C13H12O2S2 (P2_1) by r2SCAN+rVV10 -> atomic volume 9.8 Å^3/atom
FePt4 (I4/m) by DFT-PBEsol -> atomic volume 14.5 Å^3/atom
HfO2 (Pa-3) by DFT (r2SCAN) -> atomic volume 11.4 Å^3/atom [lab value: HfO2 (P21/c): volume = 11.53 Å³/atom (diffraction)]
Na3La3S3Te2Se (Cm) by HISS -> atomic volume 29.0 Å^3/atom
La2PtGa3 (Pmm2) by DFT (r2SCAN) -> atomic volume 23.5 Å^3/atom
Na6U2Mo4O21 (P-1) by DFT (r2SCAN) -> atomic volume 14.1 Å^3/atom [lab value: volume = 14.33 Å³/atom (diffraction)]
ordered RbKSe0.5S0.5 (Pmn2_1) by MACE-MPA-0 (machine-learned potential) -> atomic volume 35.0 Å^3/atom
CdMg3Se4 (I-42m) by hybrid DFT (HSE06) -> atomic volume 26.9 Å^3/atom
COS (R3m), at 3 GPa by HSE06+D3 -> atomic volume 17.4 Å^3/atom
TaW3S5Te3 (P3m1) by SCAN+rVV10 -> atomic volume 20.8 Å^3/atom
SrMg9Al3 (C2/m) by DFT (r2SCAN) -> atomic volume 22.6 Å^3/atom
BaAuAlSn2 (I4mm) by DFT (r2SCAN) -> atomic volume 26.3 Å^3/atom